MACE-MPA-0 (machine-learned potential) run on AgGeTaO5 (C2/c) finished: lowest q = 0 optical phonon frequency ν_opt (minus sign if imaginary) = -30.19 cm^-1
r²SCAN run on Au4BaGa (C2/m, No. 12) finished: ħω_p (intraband, unscreened) = 3.89 eV, lowest of the three principal unscreened plasma energies = 3.62 eV, plasmonic quality factor −ε_1/ε_2 at 633 nm = 0.65, total solar absorptance of an opaque surface = 33 %, T_lum (film thickness 10 nm) = 31 %, hyperbolic bandwidth = 0.00 eV
r²SCAN run on HfO4Si (I4_1/amd, No. 141), hafnium–oxygen divacancy (V_Hf–V_O) (remark: the host may rearrange around v_Hf–v_O(+2)) finished: (2+/0) thermodynamic transition level above the valence band edge = 0.28 eV
r²SCAN run on In8IrO8 (Fm-3m, No. 225) finished: interband contribution to ε_2 at 0.5 eV = 4.5, interband contribution to ε_2 at 0.75 eV = 8.1, interband contribution to ε_2 at 1 eV = 6.1, interband contribution to ε_2 at 1.25 eV = 2.1, interband contribution to ε_2 at 1.5 eV = 0.56, interband contribution to ε_2 at 2 eV = 1.4
r²SCAN run on Sr2ZnSeO6 (Fm-3m) finished: mean atomic volume = 11.6 Å3/atom
r²SCAN with HSE06 band edges run on KTP-type GeKO5P, Ge-site As, site 4a at 0.25 0.75 0.81, in the growth that favours it most (remark: further charges may be stable) finished: defect formation energy E^f for a mid-gap Fermi level = 0.41 eV
r²SCAN run on AsBiO3 (P2_12_12_1, No. 19) finished: total magnetic moment per atom = 0.00 μB/atom
LAK run on AuNiPd2Sn4 (P-3m1, No. 164) finished: calculated energy gap = 0.00 eV
r²SCAN run on AgAlSTe (P1, No. 1), P1 order with 58% unlike pairs finished: effective mass of electrons = 0.21 m_e
r²SCAN+U+rVV10 run on Cl8Mn7O18Sb10 (P-1, No. 2) finished: exfoliation energy = 18.8 meV/Å^2
r²SCAN run on MgPt5Sb (P4/mmm) finished: formation energy = -0.54 eV per atom
r²SCAN+U+rVV10 run on Zn5O2(AsO4)2 (P-1) finished: formation energy = -1.59 eV per atom
r²SCAN+rVV10 run on La4GaBiN (Cmcm) finished: partial DOS of La 5d states at E_F per eV and La atom = 0.94, partial DOS of La 4f states at E_F per eV and La atom = 0.099, partial DOS of Ga 4s states at E_F per eV and Ga atom = 0.015, partial DOS of Ga 4p states at E_F per eV and Ga atom = 0.32, partial DOS of Bi 6s states at E_F per eV and Bi atom = 0.006, partial DOS of Bi 6p states at E_F per eV and Bi atom = 0.083
GGA-PBEsol run on MgLu2Zn (P4/mmm) finished: mean atomic volume = 22.6 Å3/atom
optB88-vdW run on CoGa2O4 (Imma) finished: formation energy = -1.69 eV per atom
r²SCAN+rVV10 run on Cl2Zn (P4_2/nmc, No. 137) finished: layer strain upon isolation from the bulk = -0.7 %, bulk interlayer spacing = 5.28 angstrom, min. interlayer contact length = 3.65 angstrom
r²SCAN run on MgRh4Sc2Zr (R-3m, No. 166) finished: maximum ρλ over the transport axes = 23.2 ×10⁻¹⁶ Ω m²
r²SCANh run on LiOH (P4/nmm) finished: calculated smallest direct gap = 5.79 eV
r²SCAN run on Sc6GeTe3Se2 (C2/m) finished: partial DOS of Sc 3d states at E_F per eV and Sc atom = 0.88, partial DOS of Ge 4s states at E_F per eV and Ge atom = 0.005, partial DOS of Ge 4p states at E_F per eV and Ge atom = 0.060, partial DOS of Te 5s states at E_F per eV and Te atom = 0.004, partial DOS of Te 5p states at E_F per eV and Te atom = 0.071, partial DOS of Se 4p states at E_F per eV and Se atom = 0.038
r²SCAN run on Ag6GaMg2 (P4_2/mnm, No. 136) finished: interband contribution to ε_2 at 3 eV = 7.7, interband contribution to ε_2 at 5 eV = 3.2
r²SCAN with HSE06 band edges run on BiCs5Mo4O16 (C2/c, No. 15), Bi-on-Mo antisite defect, site 8f at 0.21 0.31 0.64 finished: (3+/2+) thermodynamic transition level below the conduction band edge = 4.05 eV, acceptor ionization energy (0/1−) = 1.90 eV, (0/1−) thermodynamic transition level below the conduction band edge = 2.97 eV
r²SCAN run on CuGa5Se8 (P-42m, No. 111) finished: mean atomic volume = 23.9 Å3/atom
HSE06 with spin-orbit coupling run on Bi2In3S7 (Cmc2_1, No. 36) finished: HSE06 band gap reduction due to spin-orbit coupling = 0.00 eV
r²SCAN run on Nb2Cr3B4 (P21/c) finished: mean Bader basin volume V_Bader of Nb = 11.8 Å^3, mean Bader basin volume V_Bader of Cr = 9.1 Å^3, mean Bader basin volume V_Bader of B = 9.6 Å^3
r²SCAN run on T′-La2CuO4 (I4/mmm), Cu 2p core level, reference: copper, in space group 225 (remark: Divalent Cu's line probably comes out about 1.5 eV too low, so even the shift's sign may be wrong) finished: initial-state core-level shift = -0.14 eV
r²SCAN+rVV10 run on Pb0.491Sr0.509S (Fm-3m), random alloy finished: formation energy = -1.59 eV per atom
r²SCAN+U shifted to the HSE06 gap run on SrV6O11 (P21/m) finished: refractive index at 589 nm for light polarized at 4° to a = 2.56, refractive index along the b axis at 589 nm = 2.70, refractive index at 589 nm nearly normal to the ab plane = 3.62
r²SCAN+rVV10 run on amorphous In2O3-MgO (43.8 mol% MgO, balance In2O3) (remark: a learned potential made the glass) finished: ρ = 6.06 g/cm3
HSE06 run on La2Zr2O7 (C2/m) finished: calculated energy gap = 5.64 eV
MACE-MPA-0 (machine-learned potential) run on Y3TaS7 (Cmcm) (remark: without LO-TO splitting) finished: ω_max(Γ) = 422 cm^-1
r²SCAN run on GeO2 (Fm-3m, No. 225) finished: total-energy difference E − E_Pa-3 = 545.6 meV/atom
r²SCAN run on HfTiC (C2/m) finished: hyperbolic bandwidth = 0.00 eV, average interband ε₂ between 800 and 2500 nm = 28